{"formula": "CoGe1.5S1.5 (alloy, rhombohedral, R-3, hexagonal axes, Z = 24)", "source": "experimental", "volume of the unit cell [Å³]": 1549}
{"formula": "K2TeCl6 (K2PtCl6 type (J1_1), Fm-3m, 36 atoms per cell)", "source": "experimental", "volume of the unit cell [Å³]": 1049}
{"formula": "Sc7Br12C (R3, hexagonal axes, 60 atoms per cell, single crystal, X-ray diffraction)", "source": "experimental", "volume of the unit cell [Å³]": 1480}
{"formula": "C4H10PONCl2 (P21/c, Z = 4, 173 K, diffraction)", "source": "experimental", "volume of the unit cell [Å³]": 870.1}
{"formula": "MgZn2 (C14, P63/mmc, 12 atoms per cell)", "source": "experimental", "volume of the unit cell [Å³]": 197}
{"formula": "Sr2Fe2O5 (Ima2, Z = 4, diffraction)", "source": "experimental", "volume of the unit cell [Å³]": 488.4}
{"formula": "(Al2O3)5(H2O) (tohdite, P63mc, 28 atoms per cell, powder)", "source": "experimental", "volume of the unit cell [Å³]": 235.8}
{"formula": "TiC (Fm-3m, Z = 4, powder, X-ray diffraction)", "source": "experimental", "volume of the unit cell [Å³]": 80.85}
{"formula": "NbOCl3 (tetragonal, P42/mnm, 20 atoms per cell)", "source": "experimental", "volume of the unit cell [Å³]": 467.9}
{"formula": "NiTe2 (C6, P-3m1, 3 atoms per cell)", "source": "experimental", "volume of the unit cell [Å³]": 68.13}
{"formula": "K5Te3 (I4/m, Z = 4, diffraction)", "source": "experimental", "volume of the unit cell [Å³]": 1239}
{"formula": "BaMnO3 (4H hexagonal, P63/mmc, Z = 4, powder, X-ray diffraction)", "source": "experimental", "volume of the unit cell [Å³]": 261.7}
{"formula": "SiC (6H, P63mc, Z = 6, 298 K)", "source": "experimental", "volume of the unit cell [Å³]": 124.7}
{"formula": "ZnGa2S4 (defect chalcopyrite, I-4, 14 atoms per cell, 298 K, structure uncertain)", "source": "experimental", "volume of the unit cell [Å³]": 290.4}
{"formula": "TaO (Fm-3m, Z = 4, diffraction)", "source": "experimental", "volume of the unit cell [Å³]": 86.47}
{"formula": "Dy2Tl (P63/mmc, Z = 2)", "source": "experimental", "volume of the unit cell [Å³]": 161.9}
{"formula": "InCu2 (P63/mmc, Z = 2, powder X-ray diffraction)", "source": "experimental", "volume of the unit cell [Å³]": 83.56}
{"formula": "K4BeAs2 (R-3m, hexagonal axes, 21 atoms per cell, structure determination)", "source": "experimental", "volume of the unit cell [Å³]": 721}
{"formula": "RhSi (FeSi type (B20), P213, Z = 4, X-ray diffraction)", "source": "experimental", "volume of the unit cell [Å³]": 102.2}
{"formula": "Sr3DyRhO6 (R-3c, hexagonal axes, 66 atoms per cell, powder X-ray diffraction)", "source": "experimental", "volume of the unit cell [Å³]": 936.4}
{"formula": "AgAl11O17 (β-alumina, P63/mmc, Z = 2, 4.2 K, neutron powder diffraction)", "source": "experimental", "volume of the unit cell [Å³]": 608.6}
{"formula": "CdHo2S4 (spinel, Fd-3m, 56 atoms per cell, spinel form obtained at 700 C, electron microscopy)", "source": "experimental", "volume of the unit cell [Å³]": 1394}
{"formula": "CsAgCl2 (Cmcm, Z = 4)", "source": "experimental", "volume of the unit cell [Å³]": 477.3}
{"formula": "ErAsTe (Pnma, Z = 4, 153 K)", "source": "experimental", "volume of the unit cell [Å³]": 291.2}
{"formula": "C5H12NO2 (C2/m, 80 atoms per cell, 298 K, diffraction)", "source": "experimental", "volume of the unit cell [Å³]": 732}
{"formula": "SrS (Fm-3m, Z = 4, diffraction)", "source": "experimental", "volume of the unit cell [Å³]": 217.1}
{"formula": "C5H5Br2N (Pca21, 52 atoms per cell, 297 K, X-ray diffraction)", "source": "experimental", "volume of the unit cell [Å³]": 706.2}
{"formula": "Pd2HfIn (L2_1 Heusler, Fm-3m, Z = 4, polycrystal, powder XRD)", "source": "experimental", "volume of the unit cell [Å³]": 278.4}
{"formula": "Tb (P63/mmc, 2 atoms per cell)", "source": "experimental", "volume of the unit cell [Å³]": 63.89}
{"formula": "Ce2NCl3 (Ibam, 24 atoms per cell)", "source": "experimental", "volume of the unit cell [Å³]": 575.4}
{"formula": "VAl3 (tetragonal, I4/mmm, 16 atoms per cell)", "source": "experimental", "volume of the unit cell [Å³]": 237.8}
{"formula": "Hg3AsS4Br (hexagonal, P63mc, 18 atoms per cell)", "source": "experimental", "volume of the unit cell [Å³]": 447.7}